First-principles data

## Cu5Au5Sn2 (space group P2_1, monoclinic), 2:2 superlattice
HSE06 results
computed energy band gap: 0.00 eV

## Y3PtZn2 (space group P-3m1, trigonal)
r²SCAN results
G-modulus: 38.9 GPa
Young's modulus: 101 GPa
Poisson's ratio: 0.30
mass per unit volume: 7.48 g cm⁻³
bulk modulus B: 82.5 GPa
elastic anisotropy (universal index): 0.14

## RhCo4(10-11) slab (space group R-3m, rhombohedral), 8.8-Å-thick slab
LDA results
DOS near EF (about ±0.2 eV): 1.403 states/eV per atom
spin polarization around the Fermi energy: -40.61 %
largest on-site spin moment: 1.797 μB

## NH4At (space group P-43m, cubic)
HSE06+BSE results
index of refraction n at a wavelength of 589 nm accounting for electron-hole attraction: 2.206

## non-crystalline Al–Ba–Si–Sr–O (22.2 at.% Al, 10.3 at.% Ba, 6.6 at.% Si, 2.1 at.% Sr and 58.8 at.% O)
r2SCAN+rVV10 results
remark: a learned potential made the glass
harmonic heat capacity at 500 K: 0.638 kJ/(kg K)
harmonic heat capacity at 600 K: 0.668 kJ/(kg K)

## Y2Cu2SnGe (space group P3m1)
r²SCAN results
⟨q_Bader⟩(Y): 1.66 e
⟨q_Bader⟩(Cu): -0.57 e
⟨q_Bader⟩(Sn): -1.00 e
⟨q_Bader⟩(Ge): -1.18 e

## Sr6N2Po3 (space group I4/mmm, tetragonal)
HSE06 results
computed energy band gap: 1.28 eV

## MgRh2Sb (space group Fm-3m), 121Sb Mössbauer spectrum
r²SCAN results
δ(Sb) relative to InSb: 3.37 mm/s
eQV_zz(Sb): 0.00 mm/s

## ordered GeS0.2Te0.8 (space group R3m, rhombohedral)
r2SCAN+rVV10 results
remark: doubtful: it relaxed to a cell whose proportions differ from the given one's by over 8%
computed energy band gap: 0.36 eV

## Ca3PtSn5 (space group P-62m, hexagonal)
r²SCAN results
shortest Pt–Sn bond length: 2.89 angstrom
shortest Ca–Pt bond length: 3.06 angstrom
nearest-neighbour spacing d(Sn–Sn): 3.06 angstrom

## ScIrPdIn (space group I-4m2)
LDA results
lowest ω_opt(Γ) (< 0 if imaginary): 117.3 cm-1

## Cu3Mo13 (space group Amm2, orthorhombic)
r²SCAN results
cell length a: 6.308 angstrom
unit-cell edge length b: 8.776 angstrom
lattice parameter c: 8.688 angstrom
mass per unit volume: 9.929 g cm⁻³
mean NN distance: 2.648 angstrom

## ErBi2O4I (space group P4/mmm, tetragonal), hole-type charge carriers
r2SCAN + spin-orbit coupling results
300 K Seebeck coefficient when doped to 1e+18 carriers per cubic centimeter: 612 μV/K
300 K Seebeck coefficient when doped to 1e+19 carriers per cubic centimeter: 414 μV/K
300 K Seebeck coefficient when doped to 1e+20 carriers per cubic centimeter: 216 μV/K
300 K Seebeck coefficient when doped to 1e+21 carriers per cubic centimeter: 53 μV/K

## Tl2CeAg2Te4 (space group C2/m, monoclinic)
r2SCAN+rVV10 results
thallium electric field gradient (Vzz): -3.37 ×10²¹ V/m²
EFG asymmetry (Tl): 0.68
silver electric field gradient (Vzz): -1.21 ×10²¹ V/m²
EFG asymmetry (Ag): 0.99

## Na2Al2ZrS6 (space group C2/m, monoclinic)
r²SCAN results
E_f: -1.48 eV/atom

## LaY4AlO9 (space group Cm, monoclinic)
SevenNet-0 (machine-learned potential) results
volume per atom: 14.2 Å³/atom

## FeIn2PuO8 (space group Cmmm, orthorhombic), at T = 300 K
r2SCAN+U results
phonon frequency below which 50% of the heat is carried: 63 cm-1
phonon frequency below which 90% of the heat is carried: 206 cm-1

## Ba3SeS2 (space group Immm, orthorhombic)
r2SCAN+rVV10 results
average atomic basin volume of barium from Bader analysis: 28.0 Å3
average atomic basin volume of selenium from Bader analysis: 42.1 Å3
average atomic basin volume of sulfur from Bader analysis: 38.2 Å3

## CaHf5O11 (space group Cmcm, orthorhombic)
r2SCAN, harmonic results
maximum phonon wavenumber at the r2SCAN level: 861 cm-1
minimum phonon frequency at zone-boundary points that double the primitive cell (r2SCAN, imaginary shown as negative): 22 cm-1
upper-to-lower edge frequency ratio of the lowest phonon band gap (r2SCAN, 1 if no gap): 1

## tetragonal scheelite thallous perrhenate
HSE06 results
computed smallest direct gap: 4.69 eV
bandgap calculated with spin–orbit coupling (SOC): 4.53 eV
mass per unit volume: 6.45 g cm⁻³
energy above the convex hull of competing phases: -198 meV per atom
lab value: TlReO4 (phase not stated): density 6.89 g/cm³

## lithium titanium oxyphosphate (LiTiO(PO4)) (space group Pnma, orthorhombic), negative charge carriers (e⁻)
r2SCAN + spin-orbit coupling results
remark: The electrons are so heavy that they may hop rather than move in bands, which the calculation assumes
900 K Seebeck coefficient when doped to 1e+18 carriers per cubic centimeter: -876 μV/K
900 K Seebeck coefficient when doped to 1e+19 carriers per cubic centimeter: -678 μV/K
900 K Seebeck coefficient when doped to 1e+20 carriers per cubic centimeter: -479 μV/K
900 K Seebeck coefficient when doped to 1e+21 carriers per cubic centimeter: -281 μV/K

## AgGa2Al (space group R3m)
r²SCAN results
colour parameter L*: 94
colour parameter a*: 0.00
b* coordinate in CIELAB colour space: 0.00
C*ab: 1

## CdIn4Sb4S (space group R3m)
HSE06+D3 results
magnetization M: 0.00 μ_B/atom

## HfSiO4 (space group I41/amd), temperature: 300
Boltzmann equation in r2SCAN results
direction-averaged lattice contribution to the thermal conductivity at room temperature from Boltzmann transport theory at the r2SCAN level: 20.27 W m-1 K-1
κ_lat along the lowest-conductivity axis (T = 300 K, BTE, r²SCAN): 19.29 W m-1 K-1
lattice thermal conductivity anisotropy ratio κ_max/κ_min at room temperature (BTE, r2SCAN): 1.15
mean phonon Γ/ω at room temperature (r2SCAN BTE): 1.00 %
fractional contribution of intermode tunnelling to κph at room temperature from the phonon Boltzmann equation in r2SCAN: 1.60 %
lab value: thermal conductivity 13.3 W/(m K) (polycrystal, 97.6% dense, 303 K, laser flash and hot disk)